DFT results

Within r2SCAN+rVV10, Sr3GeO(100) (Pnma) covered by Ni3Ge(110) (Pm-3m) (remark: this method failed a lab check: work of separation) is found to have a work of separation of 2.06 J/m².

Hf2CoMg in F-43m was studied in BEEF-vdW, where its magnetic moment equals 0.2 μB/atom.

The (100) surface of LaNi2SbN in Cmcm (3.8 Å film) was studied in hybrid DFT (HSE06) (remark: doubtful), where its work function equals 3.1 eV.

Within DFT (r2SCAN), MgZnTi2O6 in R3 (at 600 K) is found to have a frequency below which heat is carried in 100 nm grains (50%) of 85 cm-1 and a frequency below which heat is carried in 100 nm grains (90%) of 358 cm-1.

Within DFT (r2SCAN), Pt7Al3 in C2/m is found to have a volume of 15 Å³/atom.

the (100) Au6In2Sn surface in C2/m (6.5 Å film) was studied in DFT (r2SCAN), where its work function equals 4.4 eV.

As2SeSBr2 in Pm was studied in HSE06+D3, where its highest zone-centre vibration of the computed cell equals 352.5 cm⁻¹ and its energy of mixing from AsSeBr and AsSBr in the P21/m structure equals 3.008 meV/atom.

Measurements on Cu on Ga2O3 (β) find a Schottky barrier for electrons of 0.98 eV (6e+16 carriers per cm³, n-type, plain Schottky diode, ideality factor 1.05, I-V). β-Ga2O3(100) with a Cu overlayer was studied in r2SCAN with HSE06 band edges (remark: this method failed its lab check), where its electron barrier equals 0.49 eV and its hole barrier equals 3.70 eV.

Free holes in SrAg2S2 in P-3m1 was studied in HSE06+SOC, where its Seebeck coefficient at 600 K (doping 1e+18 per cm³) equals 711 μV/K, its Seebeck coefficient at 600 K (doping 1e+19 per cm³) equals 513 μV/K, its Seebeck coefficient at 600 K (doping 1e+20 per cm³) equals 319 μV/K and its Seebeck coefficient at 600 K (doping 1e+21 per cm³) equals 142 μV/K.

The neutral Vac_Mg defect (site 4 of 7) in Mg14YSn in Amm2 (32-atom cell) was studied in TM, where its density of states within about 0.4 eV of the Fermi level equals 0.460 states/eV per atom.

Cu6TiIn in P2_1/m (2 + 2 superlattice) was studied in hybrid DFT (HSE06), where its volume equals 14 Å³/atom.

Zr2NiRuSb2 in I-42d was studied in HSE06+SOC, where its undoped carriers of each sign (600 K) equals 2.3e+16 per cm³ and its undoped carriers of each sign (900 K) equals 8.4e+17 per cm³.

Sr2CeCrO6 in P21/c was studied in r2SCAN+U, where its magnetisation equals 0.17 T.

Experimentally, unstrained KN3 (I4/mcm) has an electronic permittivity of 2.3. Within r2SCAN+D3(BJ)-ATM, KN3 in R-3m (+2.25% shear strain between [1-100] and [11-20]) is found to have a lowest optical phonon at the zone centre (negative if imaginary) of 125.3 cm⁻¹, a mean electronic relative permittivity of 2.165 and a long-wavelength refractive index (mean over directions) of 1.471.

HgCd3Te4 in I-42m was studied in r2SCAN+rVV10, where its elastic constant (C11) equals 53.2 GPa, its elastic constant (C12) equals 37.6 GPa, its elastic constant (C13) equals 37.6 GPa, its elastic constant (C33) equals 53.3 GPa, its elastic constant (C44) equals 19.5 GPa and its elastic constant (C66) equals 19.5 GPa.

bismuth oxysulfide (Bi2O2S) in I4/mmm was studied in DFT (r2SCAN), where its energy above hull equals 0.0 meV/atom, its cohesive energy equals 3.68 eV/atom, its density equals 9.03 g/cm³ and its formation energy with spin-orbit coupling equals -0.858 eV/atom.

Within DFT (r2SCAN), Sr4N2F5 in Immm is found to have a log moment slope with log volume of 0.05 and a hydrostatic bulk modulus of 63.1 GPa.

Within DFT (r2SCAN), Fe5Pd in Cmmm is found to have a unscreened plasma energy of free electrons of 6.54 eV, a least unscreened plasma energy over polarisations of 6.42 eV, a plasmonic quality −ε1/ε2 at 633 nm of 0.32, a sunlight absorbed by an opaque piece of 35 %, a daylight through a 10 nm film of 27 % and a width of hyperbolic range of 0.00 eV.

Experiment gives Ti2AlC (P63/mmc) a bulk modulus of 139.6 GPa (300 K, resonant ultrasound spectroscopy). Within DFT (PBEsol), H-phase Ti2AlC is found to have a bulk modulus of 146 GPa.

Within r2SCAN+rVV10, the (001) AuSeO3 surface in P-1 (terminated by half a plane of Au, with O beneath, from the bulk band edges) is found to have a surface electron affinity of 5.5 eV.

Ba5La3Ga4O16 in P1 was studied in hybrid DFT (HSE06), where its theoretical band gap equals 0.0 eV.

Within r2SCAN+rVV10, BaAgSb(0001) (P6_3/mmc) covered by NaBr(100) (Fm-3m), fit 2 is found to have a work of separation of 0.316 J/m², a shortest distance across of 3.21 Å and an interface dipole of 0.945 eV.

Within DFT (r2SCAN), La2Ni3AgAs4 in P-4m2 is found to have an electrons per atom (filled shells, La 5d) of 2.2, an electrons per atom (filled shells, La 4f) of 0.2, a band centre from the Fermi level (filled shells, La 4f) of -1.97 eV, an electrons per atom (filled shells, Ni 3d) of 8.9, a band centre from the Fermi level (filled shells, Ni 3d) of -2.01 eV and an electrons per atom (filled shells, Ag 4d) of 9.7.

Ti4GaC2As in P-6m2 was studied in PET-OMAD-S (machine-learned potential), where its lowest optical phonon at the zone centre (negative if imaginary) equals 98.45 cm⁻¹.